- orthorhombic Ca6 In5 Sn1 (Cmmm): r2SCAN bulk resistivity times mean free path along the axis where the product is largest 17.4 ×10⁻¹⁶ Ω m²
- tetragonal Rh1 Sc4 Zr1 (P4/mmm): r2SCAN magnetic moment 0.00 μ_B/atom
- orthorhombic Ag1 Ca2 F8 Ga1 (Cmmm): r2SCAN + SOC valence-band spin-splitting energy 0.00 meV, k-linear spin-splitting coefficient of the valence band 0.00 eV Å, spin-orbit-induced spin splitting in the conduction band 0.00 meV, spin-splitting parameter α of the conduction band 0.00 eV Å
- orthorhombic Cd1 Na2 Sb2 Yb1 (Pmc2_1): HSE06 + SOC intrinsic electron or hole concentration at 600 K 7.4e+16 per cm³, intrinsic electron or hole concentration at 900 K 1.8e+18 per cm³
- hexagonal Nb1 S6 Se2 W3 (P-6m2), neutral Se on the W site (site 2 of 2), 36-atom cell, μ_i = μ_i(pure element): HSE06 (remark: doubtful: it includes the strain energy of another functional's geometry) defect formation energy 6.26 eV
- tetragonal Au2 Y3 Zn1 (P4/mmm), (110) facet, 7.5 Å thin film: HSE06 theoretical band gap 0.00 eV
- monoclinic S4 Ti1 Zr1 (P2/m): r2SCAN+rVV10 r.m.s. amplitude of vibration of zirconium parallel to the a axis at 298 K 0.096 Å, rms vibrational amplitude of Zr in the b direction at 298 K 0.075 Å, r.m.s. amplitude of thermal vibration of Zr along the c-axis at T = 298 K 0.132 Å, r.m.s. amplitude of vibration of titanium parallel to the a axis at 298 K 0.098 Å, rms vibrational amplitude of Ti in the b direction at 298 K 0.121 Å, r.m.s. amplitude of thermal vibration of Ti along the c-axis at T = 298 K 0.147 Å
- yttrium aluminum garnet (Y3Al5O12): HSE06 theoretical direct band gap 6.25 eV, theoretical fundamental gap including spin–orbit effects 6.24 eV [experiment: optical gap = 6.5 eV (295 K, absorption onset), band gap = 6.5 eV]
- tetragonal B4 Ce1 Ni1 (I4/mmm), neutral B monovacancy (4-fold site), 24-atom host supercell: mBEEF density of states within about 0.4 eV of the Fermi energy 1.021 states/eV per atom
- tetragonal As2 Mg4 P1 Rb1 (P4/mmm): r2SCAN+rVV10 m_e* 0.39 m₀
- trigonal Fe1 I1 O6 Rb1 (P312): r2SCAN+U (remark: the magnetic order is undecided) maximum local magnetic moment 3.43 μ_B, saturation magnetization 0.32 T, min(E_non-FM) − E_FM 1 meV per magnetic atom
- hexagonal Hf1 Mo1 S2 Te2 (P-6m2): r2SCAN+rVV10 E_form -0.98 eV/atom
- Te2Se2O3 (P21): r2SCAN+rVV10 mass density 5.14 g/cm³, decomposition energy ΔE_d (compound minus competing phases) 33 meV atom⁻¹, cohesion energy 3.40 eV/atom
- trigonal As1 Cl6 Rb1 Sr1 (P312): r2SCAN+rVV10 energy above the convex hull 102 meV atom⁻¹, cohesion energy 3.34 eV/atom, mass density 2.61 g/cm³
- tetragonal BaTiO3 (P4mm), Ba vacancy, in the growth that favours it most: r2SCAN with HSE06 band edges (remark: By its imaginary polar vibration the perfect crystal would distort at 0 K, and these numbers are for the undistorted form) defect formation energy at the valence band maximum (q = +2) 2.71 eV, defect formation energy at the valence band maximum (q = +1) 3.19 eV, defect formation energy at the valence band maximum (q = -2) 4.77 eV
- orthorhombic Bi2 Cu1 K1 S4 (Cmc2_1): r2SCAN (remark: signs depend on the cell's orientation) electro-optic tensor element r33 38.3 pm/V, electro-optic tensor element r23 7.80 pm/V, electro-optic tensor element r51 5.13 pm/V, electro-optic tensor element r42 1.93 pm/V, electro-optic tensor element r13 -1.34 pm/V